Computed values

Ti<sub>5</sub>Ge<sub>3</sub> (P6<sub>3</sub>/mcm, No. 193) / optB88-vdW / volume 16.1 Å³/atom [measured: volume 16.06 Å³/atom (diffraction)]
Cs(NH3)NH2 (Pnma), C on N's site, site 4c at 0.49 0.25 0.74 / r2SCAN with HSE06 band edges / transition level above valence band (0/-1) 1.91 eV / transition level below conduction band (0/-1) 2.02 eV
MnPt2 (Immm) / optB86b-vdW (remark: not the ground state; doubtful: it includes the strain energy of another functional's geometry) / formation energy -0.21 eV/atom
CaTlH (P4/nmm, No. 129) / DFT (r2SCAN) / plasma frequency 4.55 eV / rms Fermi velocity 7.98 ×10⁵ m/s / resistivity times mean free path 20.6 ×10⁻¹⁶ Ω m² / lowest plasma frequency 3.12 eV / highest plasma frequency 5.11 eV / resistivity times mean free path along best axis 16.8 ×10⁻¹⁶ Ω m²
HgCd2Se3 (Fdd2) / r2SCANh / theoretical band gap 0.94 eV
silver tantalate (AgTaO<sub>3</sub>) (R-3c, No. 167), O<sub>i</sub>, in equilibrium with the competing phases the host would decompose into / r2SCAN with HSE06 band edges / formation energy with Fermi level in mid gap 1.80 eV
LaNiSn (Pnma, No. 62) / DFT (r2SCAN) / electrons per atom (filled shells, Sn 5s) 1.3 / band centre from the Fermi level (filled shells, Sn 5s) -7.56 eV / electrons per atom (filled shells, Sn 5p) 2.9 / band centre from the Fermi level (filled shells, Sn 5p) -2.39 eV
m-hafnium(IV) oxide, K<sub>i</sub> / r2SCAN with HSE06 band edges (remark: further charges may be stable) / emission width at 300 K (hole capture at charge 0) 0.52 eV
LaFe2Al8 (Pbam) / DFT (r2SCAN) / states at the Fermi level 0.25 per eV per atom
TiMnCoGe (F-43m, No. 216), evaluated at temperature T = 600 K / DFT (r2SCAN) / median free path (heat carriers) 14 nm / median speed (heat carriers) 2.9 km/s / median lifetime (heat carriers) 5.6 ps
LaMoN<sub>3</sub> (P2<sub>1</sub>/m, No. 11) / hybrid DFT (HSE06) / lattice constant a 5.782 Å / lattice constant b 3.875 Å / lattice constant c 7.874 Å / density 5.508 g/cm³ / mean distance to the nearest neighbour 1.969 Å / β of the conventional cell 108.9 °
Sr<sub>2</sub>GaAsN (P2<sub>1</sub>/m, No. 11) / DFT (r2SCAN) / quadrupole coupling size (As) 68.8 MHz / highest NQR line (As) 35.7 MHz / field gradient Vzz (N) 2.99 ×10²¹ V/m² / field gradient's asymmetry (N) 0.59 / quadrupole coupling size (N) 1.48 MHz / highest NQR line (N) 1.33 MHz
Y<sub>6</sub>Al<sub>2</sub>SiS<sub>14</sub> (P3, No. 143) / r2SCAN + spin-orbit coupling / valence split off energy 0.10 eV / valence spin splitting 8 meV / valence spin splitting coefficient α 0.13 eV Å / conduction spin splitting 12 meV
BaLaTi2N5 (P4/mmm) / vdW-DF3-opt2 / density of states within about 0.2 eV of the Fermi level 0.618 states/eV per atom
KAg<sub>2</sub>PS<sub>4</sub> (I-42m, No. 121) / DFT (r2SCAN) / electronic permittivity 5.35 / ionic permittivity 4.01 / refractive index 2.31 / birefringence 0.148 / reflectance below the gap 0.157 / electronic polarisability 25.6 Å³ per formula unit
HfTaN3 (Pnma), (100) surface / DFT (r2SCAN) / surface ionization energy 5.78 eV
C<sub>16</sub>H<sub>12</sub>NiO<sub>12</sub> (P-1, No. 2) / r2SCAN+rVV10 / other spins edge below the valence band top 0.04 eV / other spins edge above the conduction band bottom 0.00 eV
Sr<sub>2</sub>Fe<sub>4</sub>GeP<sub>3</sub> (Amm2, No. 38) / DFT (r2SCAN) / magnetic moment 0.00 μB/atom
Zr<sub>3</sub>Ir<sub>6</sub>FeCo<sub>2</sub> (C2/m, No. 12) / vdW-DF-cx (remark: not the ground state) / density of states within about 0.4 eV of the Fermi level 0.975 states/eV per atom / spin polarisation near the Fermi level -13.21 % / largest spin moment on one atom 1.961 μB
RbCeTeSe (R3m, No. 160) / r2SCAN+rVV10 / shear modulus 18.9 GPa / Young's modulus 47.6 GPa / Poisson ratio 0.26 / density 4.96 g/cm³ / hydrostatic bulk modulus 32.5 GPa / universal anisotropy index 0.86
Y<sub>2</sub>Mg<sub>3</sub>P<sub>4</sub> (P-3m1, No. 164) / r2SCAN+rVV10 / magnetic moment 0.00 μB/atom
CaScPd2 (P4/mmm) / phonons alone in r2SCAN, at 300 K / mean free path of electrons at 300 K in r2SCAN, with any correction for spin-orbit coupling 13.0 nm / phonon-limited resistivity at 300 K in r2SCAN, with any correction for spin-orbit coupling 9.10 μΩ cm
C<sub>12</sub>H<sub>12</sub>N<sub>2</sub>S<sub>2</sub> (P2<sub>1</sub>/c, No. 14) / r2SCAN+rVV10 / electrons per atom (filled shells, S 3p) 3.8 / band centre from the valence band top (filled shells, S 3p) -2.71 eV
4H-carborundum, As<sub>Si</sub>-Cl<sub>C</sub> complex / hybrid DFT (HSE06) / binding energy (positive if they attract) (Fermi level at mid-gap) 0.01 eV / binding energy (positive if they attract) (Fermi level at the conduction band's bottom) 1.42 eV / binding energy (positive if they attract) (between neutral defects) 1.72 eV